trigonal Ga2Cu2MgSr (space group P-3m1) | optB88-vdW | volume 19.7 Å³/atom
monoclinic Ca(IO3)2·H2O (space group P21/c) | r²SCAN | volume 13.3 Å³/atom [measured: volume 13.27 Å³/atom (diffraction)]
Ir3Zn (space group I4/mmm) | GGA-PBEsol | volume 13.8 Å³/atom
Mg4IrPtAl2 (space group P-6m2), +1% biaxial strain in the (0001) plane | GGA-PBEsol | volume 17.7 Å³/atom
c-zirconium(IV) nitride (space group I-43d) | r²SCAN | volume 11.1 Å³/atom [measured: volume 10.94 Å³/atom (diffraction)]
orthorhombic SnGe3B12 (space group Ima2) | r²SCAN | volume 11.1 Å³/atom
CaBi2SnO6 (space group R3) | GGA-PBEsol | volume 14.6 Å³/atom
monoclinic Sc4SSe5 (space group C2/m) | GGA-PBEsol | volume 22.7 Å³/atom
CdZnO2 (space group Cm) | r²SCAN | volume 12.6 Å³/atom
tetragonal Mn2TiO4 (manganese orthotitanate) (space group P4322) | r2SCAN+U | volume 11.7 Å³/atom [measured: volume 11.64 Å³/atom (diffraction)]
Na2AlGaTe4 (space group Pc) | HSE | volume 34.1 Å³/atom
orthorhombic Au2Ag (space group Immm) | r²SCAN | volume 17.4 Å³/atom
ScZrRuCo (space group P4mm) | r²SCAN | volume 16.2 Å³/atom
ZrMn6Ge6 (space group P6/mmm) | r²SCAN | volume 14.1 Å³/atom [measured: volume 14.27 Å³/atom (diffraction)]
trigonal CdAs2O6 (cadmium metaarsenate) (space group P-31m) | r²SCAN | volume 11.1 Å³/atom [measured: volume 10.91 Å³/atom (293 K, diffraction)]
Li6O2Te (space group Fd-3m) | r²SCAN | volume 13.1 Å³/atom